Computed values

titanium iron silicide (TiFe6Si) (P4/mmm) by a learned potential, harmonic, on a structure that the potential relaxed and DFT didn't => MLIP ratio of the top to the bottom of the first phonon gap (1 if gapless) 1, ZPE (MLIP) 42.3 meV per atom, vibrational entropy at 298 K from a machine-learning potential 201.6 J/(mol K)
α-scandium (Sc) by DFT-PBEsol => wavenumber of the lowest-lying optical phonon at the Brillouin zone centre (negative if imaginary) 135.9 1/cm, directionally averaged linear coefficient of thermal expansion (CTE) at room temperature 8.789 ×10⁻⁶ K⁻¹, thermodynamic Grüneisen parameter γth at room temperature 0.864, constant-pressure heat capacity at room temperature 25.10 J/(mol K), entropy at 298.15 K 34.01 J/(mol K); vs measured: linear thermal expansion coefficient 10.2 10⁻⁶/K (α, polycrystal, 298 K), Grüneisen parameter 1.16 (hcp (α), 298 K), heat capacity 25.52 J/(mol K) (hexagonal), standard entropy 34.6 J/(mol K) (298.15 K, evaluated compilation)
chromatite (calcium chromate(VI)) (CaCrO4) by DFT-PBEsol => entropy at 298.15 K 121.50 J/(mol K); vs measured: standard entropy 133.9 J/(mol K) (298 K)
AlB2-type niobium diboride (NbB2) by PET-OMAD-S (machine-learned potential) => directionally averaged linear coefficient of thermal expansion (CTE) at room temperature 6.179 ×10⁻⁶ K⁻¹, thermodynamic Grüneisen parameter γth at room temperature 1.530, constant-pressure heat capacity at room temperature 50.43 J/(mol K), entropy at 298.15 K 40.98 J/(mol K); vs measured: linear thermal expansion coefficient 8.2 10⁻⁶/K (mean coefficient, dilatometry), heat capacity 11.445 cal/(mol K) (298 K), standard entropy 37.7 J/(mol K) (298 K)
CsCl-type LaCd (Pm-3m) by DFT-PBEsol => directionally averaged linear coefficient of thermal expansion (CTE) at room temperature 11.01 ×10⁻⁶ K⁻¹, thermodynamic Grüneisen parameter γth at room temperature 1.140, constant-pressure heat capacity at room temperature 51.46 J/(mol K), entropy at 298.15 K 104.74 J/(mol K)
niobium cobalt antimonide (Nb3Co3Sb4) (I-43d), element: Sb by a learned potential, harmonic, at constant volume, on a structure that the potential relaxed and DFT didn't => harmonic heat capacity at 298 K by a learned potential 234 J/(mol K)
CuAuSn intermetallic (I4/mmm) by PET-OMAD-S (machine-learned potential) => wavenumber of the lowest-lying optical phonon at the Brillouin zone centre (negative if imaginary) 34.36 1/cm, directionally averaged linear coefficient of thermal expansion (CTE) at room temperature 19.52 ×10⁻⁶ K⁻¹, thermodynamic Grüneisen parameter γth at room temperature 2.605, constant-pressure heat capacity at room temperature 76.32 J/(mol K), entropy at 298.15 K 137.73 J/(mol K)
tantalum oxide phosphate (TaO(PO4)) (Imm2) by a learned potential, harmonic, on a structure that the potential relaxed and DFT didn't => MLIP ratio of the top to the bottom of the first phonon gap (1 if gapless) 1.03, ZPE (MLIP) 92.5 meV per atom, vibrational entropy at 298 K from a machine-learning potential 111.3 J/(mol K)
LiNi2Ga3 intermetallic (Immm) by PBEsol, quasi-harmonic to first order, at constant pressure, with the electrons' part, if any => PBEsol specific heat at constant pressure at room temperature 144.0 J/(mol K)
sodium zinc antimonide (NaZnSb) (P6_3/mmc), element: Na by r2SCAN, harmonic, at constant volume => Cv (r2SCAN, harmonic, T = 298 K) 72.3 J/(mol K)
KC8 (P6/mmm) by PBEsol, harmonic, at constant volume => harmonic Cv(298 K) from PBEsol 98.1 J/(mol K)
Ni3CoO4 (R-3m) by harmonic phonons (r2SCAN+U, with PBEsol+U's Born charges) => upper limit over lower limit of the lowest-frequency gap in the r2SCAN+U phonon spectrum (set to 1 without a gap) 1, E_ZPE (r²SCAN+U) 59.2 meV per atom, lattice vibrational entropy at 298 K from r²SCAN+U harmonic phonons 152.0 J/(mol K), vibrational heat capacity Cv at 298 K from r2SCAN+U harmonic phonons 162.4 J/(mol K)
Al2PN (P-4m2) by DFT (LDA) => directionally averaged linear coefficient of thermal expansion (CTE) at room temperature 3.530 ×10⁻⁶ K⁻¹, thermodynamic Grüneisen parameter γth at room temperature 0.636, constant-pressure heat capacity at room temperature 75.44 J/(mol K), entropy at 298.15 K 66.44 J/(mol K)
K2IBr (P4/mmm) by PET-OMAD-S (machine-learned potential) => directionally averaged linear coefficient of thermal expansion (CTE) at room temperature 42.62 ×10⁻⁶ K⁻¹, thermodynamic Grüneisen parameter γth at room temperature 1.596, constant-pressure heat capacity at room temperature 104.48 J/(mol K), entropy at 298.15 K 210.60 J/(mol K)
Ca2ErGa3 (Cmcm) by r2SCAN, quasi-harmonic to first order, at constant pressure, with the electrons' part, if any => heat capacity at constant pressure at room temperature (r2SCAN) 149.4 J/(mol K)
potassium silver phosphide (KAg2P4) (I4/mmm), element: K by a learned potential, harmonic, on a structure that the potential relaxed and DFT didn't => MLIP ratio of the top to the bottom of the first phonon gap (1 if gapless) 1.09, ZPE (MLIP) 37.6 meV per atom, vibrational entropy at 298 K from a machine-learning potential 239.4 J/(mol K), average vibrational frequency of K from a machine-learning potential 90 1/cm, √⟨u²⟩ per Cartesian direction for K at T = 298 K (machine-learned force field) 0.171 Å
delafossite copper aluminum dioxide (CuAlO2) (R-3m) by DFT-PBEsol => directionally averaged linear coefficient of thermal expansion (CTE) at room temperature 6.367 ×10⁻⁶ K⁻¹, thermodynamic Grüneisen parameter γth at room temperature 1.119, constant-pressure heat capacity at room temperature 71.40 J/(mol K), entropy at 298.15 K 65.60 J/(mol K); vs measured: linear thermal expansion coefficient 4.1 10⁻⁶/K (delafossite, along c, 298 to 1273 K), standard entropy 16 cal/(mol K) (298 K)
YCoAl5 intermetallic (P4/mmm), element: Al by PBEsol, harmonic => ω_upper/ω_lower for the first phonon band gap (PBEsol, 1 if none) 1, E_ZPE from PBEsol phonons 44.2 meV per atom, PBEsol vibrational entropy S_vib at 298 K 172.9 J/(mol K), Al-projected mean phonon frequency from PBEsol 254 1/cm, average force constant of the Al atoms from DFT-PBEsol 113 N/m, PBEsol rms displacement of Al along one axis at 0 K 0.0533 Å
elemental chromium (Cr) (Im-3m), pressurized to 4 GPa by DFT-PBEsol => directionally averaged linear coefficient of thermal expansion (CTE) at room temperature 5.858 ×10⁻⁶ K⁻¹, thermodynamic Grüneisen parameter γth at room temperature 1.577, constant-pressure heat capacity at room temperature 22.39 J/(mol K), entropy at 298.15 K 21.61 J/(mol K); vs measured: Cr (Im-3m) at ambient pressure: Grüneisen parameter 0.9, standard entropy 23.8 J/(mol K) (298.15 K, evaluated compilation); Cr (bcc, Im-3m) at ambient pressure: linear thermal expansion coefficient 6.5 10⁻⁶/K, heat capacity 23.9 J/(mol K) (298 K)
Ca2TiGeO6 (R-3) by PBEsol, harmonic => ω_upper/ω_lower for the first phonon band gap (PBEsol, 1 if none) 1.17, E_ZPE from PBEsol phonons 64.3 meV per atom, PBEsol vibrational entropy S_vib at 298 K 196 J/(mol K)
AlGaN2 (R-3m) by PET-OMAD-S (machine-learned potential) => entropy at 298.15 K 59.40 J/(mol K)
hexagonal hafnium diboride (HfB2) by PET-OMAD-S (machine-learned potential) => directionally averaged linear coefficient of thermal expansion (CTE) at room temperature 4.858 ×10⁻⁶ K⁻¹, thermodynamic Grüneisen parameter γth at room temperature 1.146, constant-pressure heat capacity at room temperature 50.61 J/(mol K), entropy at 298.15 K 45.93 J/(mol K); vs measured: linear thermal expansion coefficient 5.5 10⁻⁶/K (AlB2 type, 298 to 1273 K), heat capacity 49.44 J/(mol K) (295.76 K, zone-refined sample), standard entropy 10.2 cal/(mol K) (298 K)
aluminium arsenide (AlAs) by DFT-PBEsol => directionally averaged linear coefficient of thermal expansion (CTE) at room temperature 3.906 ×10⁻⁶ K⁻¹, thermodynamic Grüneisen parameter γth at room temperature 0.530, constant-pressure heat capacity at room temperature 44.24 J/(mol K), entropy at 298.15 K 55.32 J/(mol K); vs measured: linear thermal expansion coefficient 5.2 10⁻⁶/K (300 K), Grüneisen parameter 0.66 (high-temperature value, thermal expansion), heat capacity 43.2 J/(mol K) (300 K, handbook value), standard entropy 60.2 J/(mol K) (cubic, 298 K)
YBe2 intermetallic (Fd-3m) by PBEsol, quasi-harmonic to first order, at constant pressure, with the electrons' part, if any => PBEsol specific heat at constant pressure at room temperature 66.9 J/(mol K)
antifluorite Mg2Ge (Fm-3m), at 3 GPa by PET-OMAD-S (machine-learned potential) => wavenumber of the lowest-lying optical phonon at the Brillouin zone centre (negative if imaginary) 230.8 1/cm, directionally averaged linear coefficient of thermal expansion (CTE) at room temperature 14.50 ×10⁻⁶ K⁻¹, thermodynamic Grüneisen parameter γth at room temperature 1.398, constant-pressure heat capacity at room temperature 69.99 J/(mol K), entropy at 298.15 K 86.13 J/(mol K); vs measured: Mg2Ge (Fm-3m) at ambient pressure: linear thermal expansion coefficient 15 10⁻⁶/K (300 K), Grüneisen parameter 1.46 (polycrystal, 295 K, macroscopic value from thermal expansion and calorimetry), heat capacity 16.62 cal/(mol K) (298 K), standard entropy 86.7 J/(mol K) (298 K)
calcium aluminum thorium oxide (CaAl2ThO6) (Pmn2_1) by PBEsol, harmonic, at constant volume => harmonic Cv(298 K) from PBEsol 185 J/(mol K)
SrTl intermetallic (Pm-3m) by DFT-PBEsol => directionally averaged linear coefficient of thermal expansion (CTE) at room temperature 20.93 ×10⁻⁶ K⁻¹, thermodynamic Grüneisen parameter γth at room temperature 1.467, constant-pressure heat capacity at room temperature 51.56 J/(mol K), entropy at 298.15 K 109.78 J/(mol K)
calcium cadmium arsenide (CaCd2As2) (P-3m1) by DFT-PBEsol => entropy at 298.15 K 200.60 J/(mol K)
AuCu3-type YSn3 (Pm-3m) by DFT-PBEsol => directionally averaged linear coefficient of thermal expansion (CTE) at room temperature 18.85 ×10⁻⁶ K⁻¹, thermodynamic Grüneisen parameter γth at room temperature 2.237, constant-pressure heat capacity at room temperature 103.28 J/(mol K), entropy at 298.15 K 193.00 J/(mol K)
CrB-type scandium monosilicide (ScSi) by PET-OMAD-S (machine-learned potential) => wavenumber of the lowest-lying optical phonon at the Brillouin zone centre (negative if imaginary) 189.9 1/cm, directionally averaged linear coefficient of thermal expansion (CTE) at room temperature 9.282 ×10⁻⁶ K⁻¹, thermodynamic Grüneisen parameter γth at room temperature 1.390, constant-pressure heat capacity at room temperature 44.12 J/(mol K), entropy at 298.15 K 45.50 J/(mol K); vs measured: linear thermal expansion coefficient 9.4 10⁻⁶/K (293 to 853 K)
scandium nickel palladium antimonide (Sc4NiPd3Sb4) (P-43m) by DFT-PBEsol => directionally averaged linear coefficient of thermal expansion (CTE) at room temperature 9.643 ×10⁻⁶ K⁻¹, thermodynamic Grüneisen parameter γth at room temperature 1.677, constant-pressure heat capacity at room temperature 286.4 J/(mol K), entropy at 298.15 K 393.1 J/(mol K)
NeCs2PdBr6 (Fm-3m), element: Cs by PBEsol, harmonic => ω_upper/ω_lower for the first phonon band gap (PBEsol, 1 if none) 1.33, E_ZPE from PBEsol phonons 18.3 meV per atom, PBEsol vibrational entropy S_vib at 298 K 508 J/(mol K), harmonic Cv(298 K) from PBEsol 243 J/(mol K), Cs-projected mean phonon frequency from PBEsol 40 1/cm, PBEsol rms displacement of Cs along one axis at 298 K 0.216 Å